Laboratory data

CuAs2O4 (tetragonal trippkeite (schafarzikite type), P42/mbc, Z = 4, crystal structure determination) by measurement -> unit-cell volume 411.4 Å³